Q: What does LDA give for Rb [No. 229] (remark: doubtful)?
A: The mean linear thermal expansion coefficient at 300 K is 64.45 10⁻⁶/K, the mean Grüneisen parameter at 300 K is 1.284, the heat capacity at constant pressure at 300 K is 27.40 J/(mol K) and the entropy at 298.15 K is 73.02 J/(mol K).
As measured, it has a linear thermal expansion coefficient of 90 10⁻⁶/K (body-centered cubic), a Grüneisen parameter of 1.48 (bcc), a heat capacity of 31 J/(mol K) (bcc, 300 K) and a standard entropy of 76.8 J/(mol K) (298.15 K, evaluated compilation).

Q: What does GGA-PBEsol give for TaNb [Pm-3m]?
A: The mean linear thermal expansion coefficient at 300 K is 6.979 10⁻⁶/K, the mean Grüneisen parameter at 300 K is 1.737, the heat capacity at constant pressure at 300 K is 50.46 J/(mol K) and the entropy at 298.15 K is 76.70 J/(mol K).

Q: What does GGA-PBE give for c-BP?
A: The mean linear thermal expansion coefficient at 300 K is 3.100 10⁻⁶/K, the mean Grüneisen parameter at 300 K is 0.720, the heat capacity at constant pressure at 300 K is 29.68 J/(mol K) and the entropy at 298.15 K is 20.02 J/(mol K).
Experiment gives it a linear thermal expansion coefficient of 3.6 10⁻⁶/K (300 K), a heat capacity of 29.6 J/(mol K) (cubic) and a standard entropy of 6.4 cal/(mol K) (cubic, 298 K).

Task: estimate the GGA-PBEsol result for ordered CdSe0.25S0.75 [No. 215].
Answer: mean linear thermal expansion coefficient at 300 K 3.780 10⁻⁶/K, mean Grüneisen parameter at 300 K 0.444, heat capacity at constant pressure at 300 K 46.84 J/(mol K) and entropy at 298.15 K 75.92 J/(mol K)